First-principles data

Task: estimate the a fit to the RPA's screening (on r²SCAN's bands) result for BaBeO7P2 [C2].
Answer: inverse screening length μ 1.44 Å⁻¹

Q: What does HSEsol give for gallium tantalate (GaTaO4) [I41md]?
A: The calculated bandgap energy is 4.02 eV.
As measured, GaTaO4 (P2/c) has a band gap of 4.61 eV (powder, diffuse reflectance).

Q: What does DFT-r2SCAN give for TiTaB4 [P6/mmm]?
A: The bulk resistivity at room temperature is 5.6 micro-ohm cm.

Q: What does r²SCAN+rVV10 give for CaSnTe2 [P4/mmm]?
A: The ΔHf is -1.09 eV atom⁻¹.

Task: estimate the DFT-r2SCAN result for boron oxide (B2O3) [Imm2].
Answer: calculated bandgap energy 7.40 eV
In the lab, B2O3 (amorphous) shows an optical gap of 7.2 eV.

Task: estimate the r²SCAN+rVV10 result for O9Po3Te [R-3].
Answer: average volume per atom 13.6 Å³ per atom

Task: estimate the DFT-PBE result for B6Mg4O5Sc4 [R-3m].
Answer: compression modulus 167 GPa

Task: estimate the DFT-HSE06 result for ScAgO2 [P63/mmc].
Answer: calculated bandgap energy 3.69 eV
When ScAgO2 (R-3m) is measured, the optical gap is 3.8 eV (powder, diffuse reflectance).

Task: estimate the DFT-r2SCAN result for CuNaO6Pt2 [Cmmm].
Answer: largest atomic magnetic moment 0.49 Bohr magnetons, magnetisation μ0M 0.00 T, absolute value of the spin polarization at EF 0.0 % and energy of the lowest non-ferromagnetic order relative to the ferromagnetic state -8 meV per magnetic atom

Task: estimate the PET-MAD-S 1.6 (machine-learned potential) result for Mo3Ti [Cmmm].
Answer: compression modulus 168 GPa

Q: What does rev-vdW-DF2 give for a 2D slab of Ge2S5SbSc [P3m1] (1 layer thick)?
A: The cleavage energy Ecl is 0.37 J m-2.

Task: estimate the DFT-PBE result for Nb5Pt6Sn6 [Cm].
Answer: average volume per atom 21.7 Å³ per atom